Computed values

According to DFT-r2SCAN, aluminium tetraoxycarbide (Al4CO4) in No. 36 has a constant-volume heat capacity at 50 K of 8.1 J/(mol K), a constant-volume heat capacity at 100 K of 37.8 J/(mol K), a constant-volume heat capacity at 200 K of 98.1 J/(mol K), a constant-volume heat capacity at 298 K of 141.3 J/(mol K), a constant-volume heat capacity at 600 K of 196.2 J/(mol K) and a constant-volume heat capacity at 1000 K of 213.3 J/(mol K).
At the r2SCAN+rVV10, harmonic, at constant volume level, indium monochloride (InCl) in No. 121 shows a lattice specific heat at 298 K in the harmonic approximation (r2SCAN) of 49.0 J/(mol K). When InCl (P213) is measured, the heat capacity is 51.5 J/(mol K) (298 K).
At the PBEsol+DMFT level, ZrNi4Sb in F-43m (-1.2% biaxial strain in the (001) plane) shows an electronic specific-heat coefficient γ of 42.180 mJ/(mol K²).
At the DFT-r2SCAN level, Ga2Ge3Sr2 in No. 63 shows an E_above_hull of 132 meV/atom, a crystal binding energy relative to isolated atoms of 3.41 eV atom⁻¹, a density of states at the Fermi level of 0.34 per eV per atom, an unrenormalised electronic heat capacity coefficient of 5.53 mJ/(mol K²) and a crystal density of 5.31 g/cm³.
According to PBEsol+DMFT, AgCoInSb in No. 31 has an electronic specific-heat coefficient γ of 5.252 mJ/(mol K²).
According to DFT-r2SCAN, YPdBi in P63mc has an E_above_hull of 91 meV/atom, a crystal binding energy relative to isolated atoms of 4.46 eV atom⁻¹, a density of states at the Fermi level of 0.08 per eV per atom, an unrenormalised electronic heat capacity coefficient of 0.54 mJ/(mol K²), a crystal density of 9.34 g/cm³ and a formation energy with SOC of -0.924 eV atom⁻¹.
At the DFT-r2SCAN level, Y3Ir2 in R-3 shows an E_above_hull of 20 meV/atom, a crystal binding energy relative to isolated atoms of 6.15 eV atom⁻¹, a density of states at the Fermi level of 0.54 per eV per atom, an unrenormalised electronic heat capacity coefficient of 6.35 mJ/(mol K²), a crystal density of 9.23 g/cm³ and a formation energy with SOC of -0.801 eV atom⁻¹.
At the PBEsol+DMFT level, HfNbO4 in No. 109 shows an electronic specific-heat coefficient γ of 25.188 mJ/(mol K²).
At the PBEsol+DMFT level, the (11-20) surface of NiCu5 in P-3m1 (3.8 Å film) shows an electronic specific-heat coefficient γ of 13.404 mJ/(mol K²).
At the r2SCAN+rVV10 level, BiCuSe3Sr in No. 11 shows a phonon entropy at 50 K of 42.6 J/(mol K), a phonon entropy at 100 K of 111.0 J/(mol K), a phonon entropy at 200 K of 202.8 J/(mol K), a phonon entropy at 298 K of 259.8 J/(mol K), a phonon entropy at 600 K of 363.0 J/(mol K) and a phonon entropy at 1000 K of 439.2 J/(mol K).
According to PET-OMAD-S (machine-learned potential), tetragonal germanium monophosphide (GeP) has a lowest q = 0 optical phonon frequency ν_opt (minus sign if imaginary) of 235.1 cm-1, a mean coefficient of linear thermal expansion at T = 300 K of 14.85 ×10⁻⁶ K⁻¹, an in-plane (⊥ c) coefficient of linear thermal expansion at 300 K of 17.05 ×10⁻⁶ K⁻¹, a linear thermal expansion coefficient parallel to the c axis at 300 K of 10.44 ×10⁻⁶ K⁻¹, a heat-capacity-weighted average of the mode Grüneisen parameters at 300 K of 1.573 and a Cp (300 K) of 46.78 J/(mol K). As measured, GeP (C2/m) has a heat capacity of 44.36 J/(mol K) (298.15 K, low-temperature calorimetry).
According to PBEsol+DMFT, Al2NbPt in No. 123 has an electronic specific-heat coefficient γ of 4.772 mJ/(mol K²).
At the PBEsol+DMFT level, Co5TaZn4 in No. 123 (constrained to the TaPd5Zn4 lattice) shows an electronic specific-heat coefficient γ of 174.0 mJ/(mol K²).
According to DFT-r2SCAN, Ag2La5Sb in No. 140 has an E_above_hull of 41 meV/atom, a crystal binding energy relative to isolated atoms of 3.99 eV atom⁻¹, a density of states at the Fermi level of 1.00 per eV per atom, an unrenormalised electronic heat capacity coefficient of 18.80 mJ/(mol K²), a crystal density of 6.89 g/cm³ and a formation energy with SOC of -0.502 eV atom⁻¹.
According to PET-OMAD-S (machine-learned potential), TiW in Cmmm has a lowest q = 0 optical phonon frequency ν_opt (minus sign if imaginary) of 133.6 cm-1, a mean coefficient of linear thermal expansion at T = 300 K of 7.776 ×10⁻⁶ K⁻¹, a heat-capacity-weighted average of the mode Grüneisen parameters at 300 K of 1.720, a Cp (300 K) of 47.76 J/(mol K) and an entropy S at T = 298.15 K of 67.82 J/(mol K).
According to DFT-r2SCAN, NiPrSi2 in No. 63 has an E_above_hull of 0.0 meV/atom, a density of states at the Fermi level of 0.41 per eV per atom, an unrenormalised electronic heat capacity coefficient of 3.88 mJ/(mol K²) and a crystal density of 6.08 g/cm³.
According to DFT-r2SCAN, GeNNiSr in No. 129 has an E_above_hull of 0.0 meV/atom, a crystal binding energy relative to isolated atoms of 4.44 eV atom⁻¹, a density of states at the Fermi level of 0.30 per eV per atom, an unrenormalised electronic heat capacity coefficient of 2.80 mJ/(mol K²) and a crystal density of 5.94 g/cm³.
At the r2SCAN+rVV10, harmonic level, Li3Tb5Te8 in R-3m shows a r²SCAN maximum phonon frequency ω_max of 208 cm-1, a r²SCAN-calculated S_vib at 298 K of 685 J/(mol K), a wavenumber of the largest imaginary mode at the r²SCAN level (written as negative, 0 if absent) of 0 cm-1, a r2SCAN rms vibrational amplitude of Te per Cartesian direction at 0 K of 0.0389 Å, a tellurium phonon band centre ωav (r2SCAN) of 105 cm-1 and an average force constant of the Te atoms from the r2SCAN meta-GGA of 92 N/m.
At the PET-OMAD-S (machine-learned potential) level, magnesium telluride (MgTe) in No. 160 shows a lowest q = 0 optical phonon frequency ν_opt (minus sign if imaginary) of 32.09 cm-1, a mean coefficient of linear thermal expansion at T = 300 K of 1.549 ×10⁻⁶ K⁻¹, a heat-capacity-weighted average of the mode Grüneisen parameters at 300 K of 0.147, a Cp (300 K) of 47.04 J/(mol K) and an entropy S at T = 298.15 K of 77.60 J/(mol K). When MgTe (phase not stated) is measured, the standard entropy is 74.48 J/(mol K) (298.15 K).
According to DFT-r2SCAN, BiPd4Sn3Sr2 in No. 115 has an E_above_hull of 26 meV/atom, a crystal binding energy relative to isolated atoms of 3.91 eV atom⁻¹, a density of states at the Fermi level of 0.48 per eV per atom, an unrenormalised electronic heat capacity coefficient of 11.2 mJ/(mol K²), a crystal density of 8.08 g/cm³ and a formation energy with SOC of -0.695 eV atom⁻¹.
According to DFT-r2SCAN, NTeU in No. 129 has an E_above_hull of 0.0 meV/atom, a crystal binding energy relative to isolated atoms of 5.62 eV atom⁻¹, a density of states at the Fermi level of 0.55 per eV per atom, an unrenormalised electronic heat capacity coefficient of 3.87 mJ/(mol K²), a crystal density of 9.60 g/cm³ and a formation energy with SOC of -1.505 eV atom⁻¹. In experiments on it, the density is 10.24 g/cm³ (PbFCl type, measured directly, not X-ray density, direct density measurement).
At the PBEsol+DMFT level, Co3Al in I4/mmm shows an electronic specific-heat coefficient γ of 115.64 mJ/(mol K²).
At the r2SCAN+rVV10 level, Ba2ZnN in Pnma shows an E_above_hull of 85 meV/atom, a crystal binding energy relative to isolated atoms of 3.19 eV atom⁻¹, a density of states at the Fermi level of 0.47 per eV per atom, an unrenormalised electronic heat capacity coefficient of 4.40 mJ/(mol K²) and a crystal density of 5.09 g/cm³.
At the PET-OMAD-S (machine-learned potential) level, SeTe5 in No. 1 shows a mean coefficient of linear thermal expansion at T = 300 K of 1.978 ×10⁻⁶ K⁻¹, a heat-capacity-weighted average of the mode Grüneisen parameters at 300 K of 0.122, a Cp (300 K) of 147.12 J/(mol K) and an entropy S at T = 298.15 K of 289.56 J/(mol K).
At the DFT-r2SCAN level, BaLu2O4 in No. 62 shows a mean atomic volume Vat (T = 300 K) of 14.99 Å3/atom, a density at 300 K of 8.72 g/cm³, a static bulk modulus of 135 GPa, a bulk modulus at 0 K of 132 GPa, a bulk modulus at 300 K of 129 GPa and a constant-pressure heat capacity at 300 K of 150.5 J/(mol K).
At the r2SCAN+rVV10 level, Ba3P4 in No. 43 shows a constant-volume heat capacity at 50 K of 61.6 J/(mol K), a constant-volume heat capacity at 100 K of 113.4 J/(mol K), a constant-volume heat capacity at 200 K of 151.2 J/(mol K), a constant-volume heat capacity at 298 K of 163.1 J/(mol K), a constant-volume heat capacity at 600 K of 171.5 J/(mol K) and a constant-volume heat capacity at 1000 K of 173.6 J/(mol K).
At the PBEsol+DMFT level, PtTi4 in No. 166 (constrained to the V4Pt lattice) shows an electronic specific-heat coefficient γ of 16.815 mJ/(mol K²).
At the DFT-r2SCAN level, double half-Heusler InNi2SbTi2 shows a phonon entropy at 50 K of 11.4 J/(mol K), a phonon entropy at 100 K of 48.0 J/(mol K), a phonon entropy at 200 K of 122.4 J/(mol K), a phonon entropy at 298 K of 175.2 J/(mol K), a phonon entropy at 600 K of 275.4 J/(mol K) and a phonon entropy at 1000 K of 351.0 J/(mol K).
According to DFT-r2SCAN, Ge6Hf4Ir7 in No. 229 has an E_above_hull of 0.0 meV/atom, a crystal binding energy relative to isolated atoms of 6.59 eV atom⁻¹, a density of states at the Fermi level of 0.19 per eV per atom, an unrenormalised electronic heat capacity coefficient of 7.7 mJ/(mol K²), a crystal density of 15.28 g/cm³ and a formation energy with SOC of -0.767 eV atom⁻¹.
According to DFT-r2SCAN, α-KHF2 in I4/mcm has a phonon entropy at 50 K of 10.0 J/(mol K), a phonon entropy at 100 K of 34.8 J/(mol K), a phonon entropy at 200 K of 73.6 J/(mol K), a phonon entropy at 298 K of 100.0 J/(mol K), a phonon entropy at 600 K of 154.0 J/(mol K) and a phonon entropy at 1000 K of 199.2 J/(mol K). When it is measured, the standard entropy is 104.3 J/(mol K) (298 K).
At the DFT-r2SCAN level, ScZr5Cu6 in Immm shows an E_above_hull of 39 meV/atom, a crystal binding energy relative to isolated atoms of 4.80 eV atom⁻¹, a density of states at the Fermi level of 0.60 per eV per atom, an unrenormalised electronic heat capacity coefficient of 16.9 mJ/(mol K²) and a crystal density of 7.08 g/cm³.
At the DFT-r2SCAN level, OPRhU in No. 129 shows an E_above_hull of 1 meV/atom, a crystal binding energy relative to isolated atoms of 6.32 eV atom⁻¹, a density of states at the Fermi level of 0.49 per eV per atom, an unrenormalised electronic heat capacity coefficient of 4.64 mJ/(mol K²), a crystal density of 10.45 g/cm³ and a formation energy with SOC of -2.033 eV atom⁻¹.